| Compound | Space group | Functional | Formation energy [eV per atom] | experiment |
|---|---|---|---|---|
| tetragonal Al4NiRh3 | P4/mmm, No. 123 | r²SCAN | -1.03 | - |
| BiCu4O3 | P-1 | r2SCAN+rVV10 | -0.62 | - |
| K3Mg20In14 | Pm-3m | r²SCAN | -0.19 | - |
| CsCl-type AuHo | - | r²SCAN | -0.96 | - |
| RhPd | I41/amd | r²SCAN | 0.09 | - |
| orthorhombic AgAl3Zn2 | Cmc2_1, No. 36 | r²SCAN | 0.06 | - |
| Zn4InGaO7 | P63/mmc | r²SCAN | -1.77 | - |
| CaAl2SiGeO8 | P3 | r²SCAN | -2.95 | - |
| MnGeO3 | Pbca | r²SCAN | -1.89 | - |
| orthorhombic CoIr4Rh | Pmmn, No. 59 | r²SCAN | 0.01 | - |
| cubic Al3GaSb4 | P-43m, No. 215 | r²SCAN | -0.25 | - |
| rhombohedral In2Sn2Sr | R-3m, No. 166 | r²SCAN | -0.29 | - |
| orthorhombic Al4Co2Ir3 | Pmmm, No. 47 | GGA-PBEsol | -0.26 | - |
| orthorhombic ErFeO3 | - | HSE | -2.79 | formation enthalpy = -1400 kJ/mol, or -2.903 eV/atom (298.15 K, solid-state electrochemical cells and DSC) |
| rhombohedral As2CuK5 | R-3m, No. 166 | r2SCAN+rVV10 | -0.46 | - |
| orthorhombic Cu2S2Se2SiZn | Fmm2, No. 42 | GGA-PBEsol | -0.48 | - |